When Li2Si6O13 [Aem2, no. 39] is calculated with r2SCAN+rVV10, the calculated bandgap is 6.08 eV.
When GaScN2 [P3m1, no. 156] is calculated with DFT (r2SCAN), the ρ is 5.06 g/cm^3, the formation energy with respect to competing phases is 191 meV/atom and the atomization energy per atom is 5.34 eV per atom.
When CaGeN2 [I-42d] is calculated with hybrid DFT (HSE06), the calculated minimum direct energy gap is 4.09 eV and the ρ is 4.44 g/cm^3.
We ran GW (G0W0 from PBE) on ZnMgO2 [P4/mmm, no. 123] and found that its calculated bandgap is 3.16 eV. Measurements on ZnMgO2 (alloy, P63mc) find a band gap of 4.5 eV (film).
When Co11La3Si4 [P-62m, no. 189] is calculated with DFT-PBE, the maximum magnetic moment on an individual atom is 1.59 μB, the magnetization is 0.32 T, the unsigned degree of spin polarisation at EF is 53 % and the E(lowest non-FM order) − E(FM) is 15 meV per magnetic atom.
When Ti5B2C4 [R-3m, no. 166] is calculated with DFT-PBE, the magnetic moment per atom is 0.00 μB per atom.
When Ru2GeHf [P4/mmm, no. 123] is calculated with DFT-PBE, the lowest optical phonon frequency at Γ (imaginary shown as negative) is 118.8 1/cm.
When Cd3MgBa2 [R-3m, no. 166] is calculated with phonons alone in PBEsol, at 300 K, the electron mean free path at 300 K is 2.0 nm.
When Mg3SSeTe [P3m1, no. 156] is calculated with HSE06@PBE, the calculated largest eigenvalue gap in the neighborhood of the Fermi level is 2.176 eV and the calculated occupied-unoccupied gap is 2.176 eV.
We ran PBE+D3 on AuCu3-type Sn3La and found that its atomic volume is 27.0 Å^3/atom. When it is measured, the volume is 27.17 Å³/atom (diffraction).
We ran WC on a carbon atom occupying a nitrogen lattice site (C_N) (site 3 of 6) in AlGaN2 [P1, no. 1] (1-in-12 replacement) and found that its net spin magnetisation per cell is 0.998 μB and its highest spin moment of any atom is 0.518 μB.
We ran r2SCAN+U on V2AlO4 [I41md, no. 109] and found that its enthalpy of formation is -2.77 eV per atom.
We ran r2SCAN+rVV10 on HgBaTl2Se4 [I222, no. 23] and found that its enthalpy of formation is -0.86 eV per atom.
When TcSc2Li [Fm-3m, no. 225] is calculated with DFT (r2SCAN), the enthalpy of formation is -0.08 eV per atom.
When InAu2Na2 [P4/mbm, no. 127] is calculated with DFT (r2SCAN), the bulk modulus B0 is 41 GPa.
When Li3GdCl6 [C2/m] is calculated with r2SCAN+rVV10, the ρ is 3.00 g/cm^3 and the atomization energy per atom is 4.02 eV per atom.
When Mg3BaS4 [Pm-3m, no. 221] is calculated with DFT-PBEsol, the ρ is 3.165 g/cm^3, the average distance from each atom to its closest neighbor is 2.811 Å, the unit cell dimension a is 5.621 Å, the average distance from Mg to its 6 nearest neighbors is 2.811 Å and the average distance from Ba to its 6 nearest neighbors is 2.811 Å.
We ran DFT (r2SCAN) on CoNa2P2O7 [P-1, no. 2] (element: Na) and found that its calculated energy gap Eg of the framework with all Na atoms removed is 0.58 eV.
We ran DFT (r2SCAN) on VWN2 [P-6m2, no. 187] and found that its lowest optical phonon frequency at Γ (imaginary shown as negative) is 210.2 1/cm, its phonon-limited in-plane resistivity ρab at 300 K is 17.97 micro-ohm cm, its 300 K lattice-scattering resistivity along c is 14.31 micro-ohm cm, its λe-ph is 0.529 and its mean free path of electrons at 300 K is 5.436 nm.
When LuZnBiO [P4/nmm] is calculated with hybrid DFT (HSE06), the magnetic moment per atom is 0.00 μB per atom.
We ran PBEsol with the coupling to phonons on Th2La [P-3m1, no. 164] and found that its Sommerfeld constant γ is 20.38 mJ/(mol K²).
We ran DFT-PBEsol on α-AlH3 and found that its unit cell dimension a is 4.344 Å, its lattice parameter c is 11.77 Å, its ρ is 1.554 g/cm^3, its average distance from each atom to its closest neighbor is 1.725 Å, its d_min(Al–first shell) is 1.725 Å and its largest Al–ligand distance in the first coordination shell is 1.725 Å. Experiment gives it a = 4.449, c = 11.804 Å (α) and a density of 1.477 g/cm³ (α).
We ran DFT-PBE on HfLa2O5 [P21/m, no. 11] and found that its magnetic moment per atom is 0.00 μB per atom.
When AlInCaS4 [I-4, no. 82] is calculated with DFT (r2SCAN), the atomic volume is 23.8 Å^3/atom.